tetragonal Tl2HgInO4 (space group P4/mmm), pH: 7 by a Pourbaix diagram (r2SCAN, with tabulated energies of ions and oxides) → aqueous decomposition free energy ΔG_pbx at 1.23 V and pH 7 0.62 eV per atom, fraction of non-O, non-H atoms dissolved or released as gas at pH 7 and 1.23 V 25 %, V(O-containing solid products)/V(parent) at pH 7, E = 1.23 V 1.1